Calculated properties

DFT-r2SCAN run on M'-YTaO4 (P2/c) finished: band edge's slope at 300 K (valence edge at a fixed lattice) = 0.30 meV/K, band edge's zero point shift (valence edge at a fixed lattice) = 250 meV, band edge's shift at 300 K (valence edge at a fixed lattice) = 295 meV
r2SCAN + SOC run on rubidium lanthanum tantalate (P4/mmm, #123) finished: valence spin splitting = 0.00 meV, valence spin splitting coefficient α = 0.00 eV Å, conduction spin splitting = 0.00 meV, conduction spin splitting coefficient α = 0.00 eV Å
SevenNet-0 (machine-learned potential) run on NaNCO (R3m, #160), +2.4% biaxial strain in (0001), no Poisson relaxation finished: energy relative to the unstrained cell = 2.531 meV/atom, mean in-plane stress, positive in tension = 1.042 GPa
r2SCAN shifted to the HSE06 gap run on Ca3Ga3N5 (P-1) finished: onset of direct absorption at 1 per μm = 3.02 eV, calculated onset above band gap = 0.10 eV, onset of direct absorption at 10 per μm = 4.07 eV, direct absorption at 589 nm = 0.00 per μm, efficiency of an ideal solar cell 0.5 μm thick by direct absorption = 4.4 %
r2SCANh run on zinc-blende InAs (F-43m) finished: isotropic shear modulus = 30.4 GPa, isotropic Young's modulus = 78.2 GPa, isotropic Poisson's ratio = 0.285, elastic constant C11 = 87.7 GPa, elastic constant C12 = 47.2 GPa, elastic constant C13 = 47.2 GPa; vs experimental value: shear modulus = 28 GPa, Young's modulus = 74 GPa, Poisson's ratio = 0.3, C11 = 83.3 GPa (cubic ZnS structure), C12 = 45.26 GPa (zincblende, 298 K, n-type, ultrasound)
r2SCAN+rVV10 run on aluminum monosulfide (C2/m, #12) finished: electron mass within layers = 0.63 m_e, electron density of states mass = 2.3 m_e, effective density of conduction states at 300 K = 8.8e+19 per cm³, distance to the next conduction band = 1.06 eV, hole mass = 0.55 m_e, hole mass within layers = 0.40 m_e
r2SCAN with HSE06 band edges run on film of Ta2AlC on α-Ga2O3(0001) (remark: this method failed its lab check) finished: electron barrier = -0.45 eV, hole barrier = 5.07 eV
r2SCAN+rVV10, an upper bound run on Cu2Hg2Cd2In2SnS9 (P1, #1) finished: depth of the polar well = 31.8 meV per atom, barrier to reversing the polarisation = 88.7 meV per atom
DFT-r2SCAN run on Ca3GeS4 (Fmm2, #42) finished: volume = 22.9 Å³ per atom
PBEsol+DMFT at 600 K with a fixed double counting, paramagnetic run on Hf2CoIn (C2/m, #12) finished: paramagnet's gap by DMFT = 0.0 eV, mass enhancement by DMFT = 1.09, electronic heat capacity coefficient γ by DMFT, per formula unit = 8.9 mJ/(mol K²), largest instantaneous local moment along one axis by DMFT = 1.43 μB, paramagnet's largest lasting local moment along one axis by DMFT = 0.11 μB
r2SCAN+U+rVV10 run on RbAgMoCl6 (P312, #149) finished: field gradient Vzz (Mo) = 13.8 ×10²¹ V/m², field gradient's asymmetry (Mo) = 0.00, quadrupole coupling size (Mo) = 7.34 MHz, highest NQR line (Mo) = 2.20 MHz, field gradient Vzz (Cl) = 10.9 ×10²¹ V/m², field gradient's asymmetry (Cl) = 0.64
MACE-MPA-0 (machine-learned potential) run on LaYBi2 (C2/m, #12) finished: volume = 34.4 Å³ per atom
MS-B86bl run on Cu4TiGeSe6 (Cm, #8) (remark: doubtful: it includes the strain energy of another functional's geometry) finished: energy of mixing from Cu2GeSe3 and Cu2TiSe3 in the Imm2 structure = 1.118 meV/atom
DFT-r2SCAN run on Ca2Ni3CuSi2 (P3m1) finished: calculated band gap = 0.00 eV
r2SCAN+rVV10 run on C6H15NO8 (P21, #4) finished: distance to the next valence band = 0.00 eV
DFT-r2SCAN run on PbMgTeO6 (P-31c, #163) finished: field gradient Vzz (Pb) = -0.69 ×10²¹ V/m², field gradient's asymmetry (Pb) = 0.00, field gradient Vzz (Mg) = 0.66 ×10²¹ V/m², field gradient's asymmetry (Mg) = 0.00, quadrupole coupling size (Mg) = 3.20 MHz, highest NQR line (Mg) = 0.959 MHz
r2SCAN+rVV10 run on InAlCl4 (Pnma, #62), (100) facet, terminated by Cl over AlCl2 and In, from the bulk band edges finished: surface ionization energy = 7.28 eV
r2SCAN with hybrid band edges run on amorphous Ta0.7In0.3O2.2 deposited on 4H-SiC (remark: a learned potential made the glass) finished: hole barrier = 2.27 eV
rev-vdW-DF2 run on CeFeGe3 (I4mm, #107) (remark: doubtful: the average over energy may be far from the value at the Fermi level itself, and can even change the other way) finished: density of states within about 0.2 eV of the Fermi level = 1.640 states/eV per atom
DFT-HSE06 run on scheelite-type yttrium orthovanadate (I41/a, #88), biaxially strained by -2.4% in the (100) plane finished: volume = 11.5 Å³ per atom; vs experimental value: unstrained YVO4 (I41/amd): volume = 13.28 Å³/atom (diffraction)
r2SCAN+rVV10 run on ruthenium(11-20)/single-layer MoSi2N4 finished: unrelaxed work of separation = 0.846 J/m², spacing = 2.29 Å, work function of the contact = 4.44 eV, change of vacuum level on adding the sheet = -0.875 eV
r2SCAN + SOC run on MnPd6In5 (Cmmm) finished: magnetic anisotropy constant = 0.051 MJ/m³, magnetic anisotropy energy = 0.065 meV per magnetic atom, magnetic anisotropy field = 0.50 T, magnetic hardness parameter = 0.99, bound on the energy product = 13 kJ/m³, spin magnetisation = 0.26 T
HSE06 + SOC run on potassium tetrafluorobromate (I4/mcm, #140), p-type transport (remark: The holes are so heavy that they may hop rather than move in bands, which the calculation assumes) finished: Seebeck coefficient at 300 K (doping 1e+18 per cm³) = 850 μV/K, Seebeck coefficient at 300 K (doping 1e+19 per cm³) = 651 μV/K, Seebeck coefficient at 300 K (doping 1e+20 per cm³) = 453 μV/K, Seebeck coefficient at 300 K (doping 1e+21 per cm³) = 251 μV/K
DFT-HSE06 run on CaGe2P2 (P42mc, #105) finished: calculated least direct gap = 1.00 eV, calculated band gap with spin-orbit coupling = 0.81 eV
DFT-r2SCAN run on matsubaraite (Sr4Ti5Si4O22) (C2/m, #12), at T = 300 K finished: lattice thermal conductivity within one 100 nm grain (a) = 2.4 W/(m K), lattice thermal conductivity within one 100 nm grain (b) = 4.6 W/(m K), lattice thermal conductivity within one 100 nm grain (c) = 2.5 W/(m K)
r2SCAN+rVV10 run on C4H32Ca3O26P2 (P-1, #2) finished: field gradient Vzz (P) = 0.36 ×10²¹ V/m², field gradient's asymmetry (P) = 0.64
DFT-HSE06 run on monoclinic gallium oxide, F-O pair (F_{O}–O_{i}) (remark: F_O–O_i(-1) has rearranged away from the named sites) finished: binding energy (positive if they attract) (F_O(+1) + O_i(-2) → F_O–O_i(-1)) = 2.85 eV
r2SCAN+rVV10 run on hexagonal carbon(0001) on top of monoclinic Cu2SiS3(010) (remark: this method failed a lab check: work of separation) finished: work of separation = 0.270 J/m²
r2SCAN+rVV10 run on δ-Ni2Si(101) on top of cubic gallium phosphide (110) (remark: this method failed a lab check: work of separation) finished: work of separation = 2.02 J/m²
DFT-r2SCAN run on K4Rh3IrS8 (R-3m, #166) finished: calculated band gap = 1.19 eV
DFT-r2SCAN run on HfNbMoIr (F-43m) finished: bulk modulus = 229 GPa
r2SCAN with HSE06 band edges run on Li4SeO5 (C2/c), Cl on O's site, site 8f at 0.18 0.33 0.66 finished: transition level above valence band (+1/0) = 2.94 eV, transition level below conduction band (+1/0) = 1.87 eV, transition level above valence band (0/-1) = 3.53 eV, transition level below conduction band (0/-1) = 1.28 eV